Simulation summary

HSE06 hybrid DFT run on LaLu3S4F4 (space group Imm2) finished: calculated smallest direct gap = 3.260 eV
HSE06 hybrid DFT run on BaMgF4 (space group Cmcm) finished: calculated smallest direct gap = 9.411 eV; vs experiment: BaMgF4 (Cmc21): optical gap 9.5 eV (absorption onset from transmission and excitation spectra)
r²SCANh run on MgHfO3 (space group R-3) finished: calculated smallest direct gap = 6.544 eV
DD-RSH-CAM run on CaZnGeS4 (space group I-4) finished: calculated smallest direct gap = 3.705 eV
HSE06 hybrid DFT run on Sr2InTaO6 (space group C2/m) finished: calculated smallest direct gap = 5.768 eV; vs experiment: Sr2InTaO6 (P21/c): band gap 3.84 eV (powder, diffuse reflectance)
WC run on Rb2Na2SeTe (space group P4mm) finished: calculated smallest direct gap = 1.821 eV
r2SCAN meta-GGA run on CsKWO2F4 (space group Cm), +3% biaxial strain in (001), no Poisson relaxation finished: calculated smallest direct gap = 3.518 eV
r²SCANh run on In6AsP5 (space group P31m), +4.5% shear strain between [11-20] and [1-100] finished: calculated smallest direct gap = 1.310 eV
r²SCAN-L run on K2SeI4 (space group I4/mmm) finished: calculated smallest direct gap = 1.549 eV
HSE06+D3 run on selenium dioxide (space group Pmc21), (100) plane strained biaxially by -1.5% finished: calculated smallest direct gap = 5.516 eV, median energy of the optical transitions = 9.161 eV, energy relative to the unstrained cell = 1.535 meV/atom, mean in-plane stress, positive in tension = -0.743 GPa
HISS run on InAl3P4 (space group Amm2), on the lattice of InAl3As4 finished: calculated smallest direct gap = 2.593 eV
GW (G0W0@r²SCAN) run on CaAl2Se4 (space group I422), (100)-oriented surface, 11.2 Å thin film finished: calculated smallest direct gap = 4.696 eV